Formula; Symmetry; Case; measured; Method; Remark; Result
CoSiF6·6H2O; P-1; -; -; r²SCAN+U+rVV10; -; formation energy -1.72 eV per atom
SnTiNb2S8; No. 5; two-dimensional crystal, 2-layer slab; -; BEEF-vdW; -; cleavage energy 0.19 J/m²
CeYbSi2O7; No. 5; -; -; r²SCAN+U; -; volume 13.4 Å³ per atom
Sc4ZnIn3; No. 123; -; -; r²SCAN; -; "plasma frequency 3.13 eV; rms Fermi velocity 4.37 ×10⁵ m/s; resistivity times mean free path 25.8 ×10⁻¹⁶ Ω m²; lowest plasma frequency 1.65 eV; highest plasma frequency 3.65 eV; resistivity times mean free path along best axis 19.6 ×10⁻¹⁶ Ω m²"
BaCuSn2; No. 63; (110)-oriented surface, outermost layer Ba, subsurface Sn; -; r²SCAN; -; surface energy 0.60 J/m²
Zr3GaC2; No. 194; isolated Sb solute atom; -; r²SCAN; "it replaces Ga; with a chemical potential of -0.84 eV for the replaced atom"; heat of solution from its element -1.90 eV
quaternary Heusler MnCoNiSn; No. 216; -; -; r²SCAN; metallic, and in good metals electrons carry most of the heat; "bulk over shear modulus 1.97; longitudinal sound speed 5.42 km/s; transverse sound speed 2.98 km/s; mean sound speed 3.32 km/s; Debye temperature 413 K; minimum lattice thermal conductivity 1.1 W/(m K)"
LaPtAuAl5; No. 44; -; -; r²SCAN; -; states at the Fermi level 0.28 per eV per atom
SrPt5Ge2; No. 71; -; -; r²SCAN; -; "absorption of a small sphere in water (400 to 700 nm) 17 μm²/μm³; absorption of a small sphere in water (700 to 1350 nm) 5.2 μm²/μm³"
LiSrSbS3; P21/c; at 300 K; -; r²SCAN; -; "lattice thermal conductivity 1.4 W/(m K); isotopically pure lattice thermal conductivity 1.4 W/(m K); lattice thermal conductivity in 100 nm grains 1.1 W/(m K); lattice thermal diffusivity 0.88 mm²/s; isochoric heat capacity 1.55 MJ/(m³ K); heat capacity weighted anharmonic linewidth percent of frequency 3.8"
Ag5AuF8; No. 82; -; -; r²SCAN; -; mean electron effective mass 7.10 electron masses
VNi8; No. 139; -; -; PBEsol; -; net magnetic moment 0.15 μB per atom
Cd6SeS5; No. 189; -; -; WC; -; computed band gap 0.33 eV
YGe; No. 62; -; -; PBEsol; -; density of states within about 0.4 eV of the Fermi level 0.487 states/eV per atom
MgSn2O3; No. 63; -; -; r²SCAN+rVV10; -; lattice thermal conductivity in its best direction at 300 K by the Boltzmann equation in r2SCAN 11.77 W/(m K)
Nb2MnRu; No. 123; -; -; r²SCAN; metallic, and in good metals electrons carry most of the heat; "bulk over shear modulus 2.80; longitudinal sound speed 6.15 km/s; transverse sound speed 3.03 km/s; mean sound speed 3.40 km/s; Debye temperature 411 K; minimum lattice thermal conductivity 1.1 W/(m K)"
Zr6V5BiC2; No. 160; dopants far apart; -; r²SCAN; -; "density of states within about 0.4 eV of the Fermi level 1.114 states/eV per atom; interaction energy of the pair (negative for attraction) 0.504 eV"
AgPdF6; No. 2; -; volume = 13.19 Å³/atom (diffraction); r²SCAN; -; volume 13.3 Å³ per atom
Ra2Cu3O4Br2; No. 139; -; -; r²SCAN; -; "nearest neighbours (Cu–O) 1.91 Å; nearest neighbours (Ra–O) 2.87 Å; nearest neighbours (Ra–Br) 3.37 Å"
EuMg2Bi2; No. 164; -; -; PBEsol+U; -; "strongest infrared line 197 cm-1; strongest infrared line's intensity 705 km/mol; total infrared intensity 1239 km/mol; highest polar longitudinal frequency 234 cm-1"
TaNbMoP3; No. 8; -; -; PET-MAD-S 1.6 (machine-learned potential); -; lowest optical phonon at the zone centre (negative if imaginary) 135.2 cm⁻¹
Ca3TeO4Br2; No. 38; -; -; r²SCAN with spin–orbit coupling; -; r2SCAN gap with the coupling 4.04 eV
FeCo2Pt6; No. 69; -; -; r²SCAN; -; "field gradient's asymmetry (Fe) 0.05; field gradient Vzz (Co) -3.89 ×10²¹ V/m²; field gradient's asymmetry (Co) 0.06; quadrupole coupling size (Co) 39.5 MHz; highest NQR line (Co) 8.46 MHz"
ordered Si0.5Ge0.5O2; No. 65; -; -; PBEsol; -; formation energy -2.28 eV per atom